Calculated properties

Crystal; Space group; Case; Theory; Result; observed
Ta3MoN2; P-3m1; P-3m1 order with 12% unlike pairs; r²SCAN; "theoretical density 14.12 g/cc; average nearest-neighbor distance ⟨dNN⟩ 2.160 angstrom; a-axis length 3.058 angstrom; c-axis lattice parameter 19.36 angstrom"; -
Ba3MoOSe4; P-1; -; r²SCAN; "largest local moment 1.38 μB; μ_0M_s 0.00 T; magnetic energy difference ΔE = E_other − EFM (lowest-energy other order) -29 meV per magnetic atom"; -
C15H14O7; P21; -; r²SCAN+rVV10; average electron effective mass 22.00 mₑ; -
Sr3Fe3SbSi2O14; P321; -; r²SCAN+U; "elastic modulus c11 133 GPa; elastic modulus c12 81.2 GPa; elastic modulus c13 76.4 GPa; elastic modulus c33 196 GPa; elastic modulus c44 41.7 GPa; elastic modulus c14 -8.8 GPa"; -
Mo10Ru15Ir14Zn21; C2/m; -; r²SCAN; bulk modulus K 227 GPa; -
MnGeO2; Cmc21; -2% (010) biaxial strain; rev-vdW-DF2; "max. atomic spin moment ms 4.086 μB; energy relative to the unstrained structure 4.521 meV/atom; average in-plane stress (tensile positive) -2.579 GPa"; -
ordered Na0.5Li0.5FeSi2O6; C2; -; r²SCAN+U; cell volume per atom 10.6 Å3/atom; -
B4P2BiSb; P-4m2; -; optB86b-vdW; lowest optical phonon frequency at Γ (imaginary shown as negative) 87.01 cm-1; -
BaHgO2; P63/mmc; -; GGA-PBEsol; cell volume per atom 23.3 Å3/atom; BaHgO2 (P6322): volume 20.59 Å³/atom (diffraction)
SrRhPdAl5; Imm2; -; r²SCAN; "average net Bader charge per Sr atom 1.36 e; average net Bader charge per Rh atom -4.01 e; average net Bader charge per Pd atom -3.47 e; average net Bader charge per Al atom 1.22 e"; -
AuGeF6; P-1; -; r²SCAN+rVV10; "AFM–PM transition temperature TN 3.6 K; TMF 6.4 K; asymptotic Curie temperature -4.1 K; magnon energy bandwidth 3.7 meV; fastest spin-wave speed 2.2 km/s; lowest magnon propagation speed 0.64 km/s"; -
Ti3Pd2PtGe2Si; Amm2; under uniaxial strain of +2% in the [001] direction; r²SCAN; "DOS within ~0.2 eV of EF 0.461 states/eV per atom; energy relative to the unstrained structure 3.308 meV/atom; applied uniaxial stress (σ > 0 for tension) 3.514 GPa"; -